Na2In2Te3Se in C2 by r²SCAN+rVV10 => average volume per atom 35 Å³ per atom
SrMgO2 in P3121 by vdW-DF3-opt2 => average volume per atom 15 Å³ per atom
MgRhPdZn in F-43m by r2SCAN => average volume per atom 14 Å³ per atom
intermetallic La4IrSn8 in Pmm2 by r2SCAN => average volume per atom 29 Å³ per atom
HfZrTiNi2Pd2As4 in Pm by r2SCAN => average volume per atom 17 Å³ per atom
intermetallic Sc4RuPd2Zn in R-3m by HSE06 => average volume per atom 18 Å³ per atom
GdCuPb in P63/mmc by r2SCAN => average volume per atom 23 Å³ per atom
magnesium mercury sulfide MgHg6S7 in R3m by PBEsol => average volume per atom 25 Å³ per atom
bismuth sulfide Bi2S3 in P2_1/m by r2SCAN => average volume per atom 29 Å³ per atom [measured: Bi2S3 (Pnma): volume = 25.35 Å³/atom (diffraction)]
ruthenium rhodium zinc antimonide RuRhZnSb in F-43m by r2SCAN => average volume per atom 15 Å³ per atom
intermetallic Y2RhIr in Fm-3m by r2SCAN => average volume per atom 20 Å³ per atom
intermetallic Ca2Ni2Ag in Immm by r2SCAN => average volume per atom 20 Å³ per atom
indium oxide In2O3 in R-3 by LDA => average volume per atom 13 Å³ per atom [measured: In2O3 (R-3c): volume = 12.61 Å³/atom (diffraction)]
ordered In0.2Ga0.8Sb in R3m by r²SCAN+rVV10 => average volume per atom 30 Å³ per atom
NiAs-type TiAs by r2SCAN => average volume per atom 18 Å³ per atom
zirconium gallium selenide ZrGaSe in P4/nmm by SCAN+rVV10 => average volume per atom 19 Å³ per atom